r²SCAN+U+rVV10 run on CsCrBr₃ [No. 15] finished: gap slope with pressure = -93.3 meV/GPa, theoretical gap slope with log volume = 1.66 eV, theoretical least direct gap slope with log volume = 1.36 eV, log moment slope with log volume = 0.09, hydrostatic bulk modulus = 17.8 GPa
DFT-r2SCAN run on SrSi(AsO₄)₂ [No. 12] finished: gap slope with pressure = 39.7 meV/GPa, theoretical gap slope with log volume = -2.79 eV, theoretical least direct gap slope with log volume = -1.38 eV, hydrostatic bulk modulus = 70.3 GPa
DFT-r2SCAN run on 2H-CuInO2 [P63/mmc] finished: gap slope with pressure = 26.3 meV/GPa, theoretical gap slope with log volume = -3.50 eV, theoretical least direct gap slope with log volume = -4.02 eV, hydrostatic bulk modulus = 133 GPa
DFT-r2SCAN run on SrCO₃ [No. 11] finished: gap slope with pressure = 5.7 meV/GPa, theoretical gap slope with log volume = -0.31 eV, hydrostatic bulk modulus = 54.4 GPa [expt.: SrCO3 (strontianite (aragonite type), Pnma): bulk modulus 59 GPa (single crystal, 298 K, adiabatic, from single-crystal stiffnesses, Brillouin spectroscopy)]
DFT-r2SCAN run on KNaGdNbO5 [P4/nmm] finished: gap slope with pressure = 3.4 meV/GPa, theoretical gap slope with log volume = -0.28 eV, theoretical least direct gap slope with log volume = -0.29 eV, log moment slope with log volume = 0.02, hydrostatic bulk modulus = 84.2 GPa
r²SCAN+rVV10 run on BaYCuTe₂S [No. 63] finished: gap slope with pressure = -56.3 meV/GPa, theoretical gap slope with log volume = 2.85 eV, theoretical least direct gap slope with log volume = 0.98 eV, hydrostatic bulk modulus = 50.7 GPa
r²SCAN+rVV10 run on K2CeYSe4 [P2/m] finished: gap slope with pressure = -104 meV/GPa, theoretical gap slope with log volume = 4.04 eV, theoretical least direct gap slope with log volume = 4.04 eV, log moment slope with log volume = 0.09, hydrostatic bulk modulus = 39.0 GPa
DFT-r2SCAN run on YZnF5 [C2/c] finished: gap slope with pressure = 7.9 meV/GPa, theoretical gap slope with log volume = -0.76 eV, theoretical least direct gap slope with log volume = -0.77 eV, hydrostatic bulk modulus = 96.2 GPa
r²SCAN+rVV10 run on ordered Ba₀.₂Ca₀.₈Se [No. 12] finished: gap slope with pressure = -47.6 meV/GPa, theoretical gap slope with log volume = 2.36 eV, theoretical least direct gap slope with log volume = 1.51 eV, hydrostatic bulk modulus = 49.7 GPa
DFT-r2SCAN run on SrMoO3(HAsO4)·H2O [C2/c] finished: gap slope with pressure = -24.5 meV/GPa, theoretical gap slope with log volume = 1.02 eV, theoretical least direct gap slope with log volume = 0.87 eV, hydrostatic bulk modulus = 41.4 GPa
r²SCAN+rVV10 run on C12H10BrCuN6 [P-1] finished: gap slope with pressure = -76.1 meV/GPa, theoretical gap slope with log volume = 0.99 eV, theoretical least direct gap slope with log volume = 0.90 eV, hydrostatic bulk modulus = 13.0 GPa
r²SCAN+rVV10 run on SeS₂ [No. 5] finished: gap slope with pressure = -191 meV/GPa, theoretical gap slope with log volume = 2.34 eV, theoretical least direct gap slope with log volume = 1.47 eV, hydrostatic bulk modulus = 12.2 GPa
r²SCAN+U+rVV10 run on CoMn₅O₁₂ [No. 12] finished: gap slope with pressure = -39.3 meV/GPa, theoretical gap slope with log volume = 1.73 eV, log moment slope with log volume = 0.12, hydrostatic bulk modulus = 44.1 GPa
DFT-r2SCAN run on Sc2TeO6 [P321] finished: gap slope with pressure = 21.5 meV/GPa, theoretical gap slope with log volume = -3.61 eV, theoretical least direct gap slope with log volume = -4.03 eV, hydrostatic bulk modulus = 168 GPa
DFT-r2SCAN run on K2Na4Be2O5 [P42/mnm] finished: gap slope with pressure = 74.0 meV/GPa, theoretical gap slope with log volume = -4.46 eV, theoretical least direct gap slope with log volume = -4.50 eV, hydrostatic bulk modulus = 60.4 GPa
r²SCAN+rVV10 run on TlSbSe₂ [No. 11] finished: gap slope with pressure = -57.2 meV/GPa, theoretical gap slope with log volume = 1.77 eV, theoretical least direct gap slope with log volume = 1.88 eV, hydrostatic bulk modulus = 30.9 GPa
r²SCAN+U run on Ga₄VO₈ [No. 12] finished: gap slope with pressure = 3.4 meV/GPa, theoretical gap slope with log volume = -0.56 eV, theoretical least direct gap slope with log volume = -0.67 eV, log moment slope with log volume = 0.34, hydrostatic bulk modulus = 166 GPa
r²SCAN+rVV10 run on LiC₅H₃O₄N₂·H₂O [No. 1] finished: gap slope with pressure = -64.3 meV/GPa, theoretical gap slope with log volume = 1.28 eV, hydrostatic bulk modulus = 19.9 GPa
r²SCAN+rVV10 run on Ag2MgGeSe4 [I-4] finished: gap slope with pressure = 38.8 meV/GPa, theoretical gap slope with log volume = -2.11 eV, theoretical least direct gap slope with log volume = -2.11 eV, hydrostatic bulk modulus = 54.4 GPa
DFT-r2SCAN run on pyrochlore Yb₂Ti₂O₇ finished: gap slope with pressure = 9.4 meV/GPa, theoretical gap slope with log volume = -1.91 eV, theoretical least direct gap slope with log volume = -1.91 eV, log moment slope with log volume = 0.07, hydrostatic bulk modulus = 204 GPa [expt.: bulk modulus 219 GPa (high-pressure X-ray diffraction)]
DFT-r2SCAN run on orthorhombic AgSCN [No. 58] finished: gap slope with pressure = 78.3 meV/GPa, theoretical gap slope with log volume = -1.35 eV, theoretical least direct gap slope with log volume = -1.35 eV, hydrostatic bulk modulus = 17.2 GPa
r²SCAN+U+rVV10 run on Ni₂(SeO₃)(SeO₄) [No. 8] finished: gap slope with pressure = -72.6 meV/GPa, theoretical gap slope with log volume = 1.02 eV, theoretical least direct gap slope with log volume = 0.17 eV, log moment slope with log volume = 0.02, hydrostatic bulk modulus = 14.1 GPa
r²SCAN+rVV10 run on C4H6O6 [P-1] finished: gap slope with pressure = -47.7 meV/GPa, theoretical gap slope with log volume = 1.00 eV, theoretical least direct gap slope with log volume = 0.53 eV, hydrostatic bulk modulus = 21.0 GPa
DFT-r2SCAN run on Sr₄Sn₄O₁₁ [No. 6] finished: gap slope with pressure = 63.2 meV/GPa, theoretical gap slope with log volume = -8.22 eV, theoretical least direct gap slope with log volume = -7.31 eV, hydrostatic bulk modulus = 130 GPa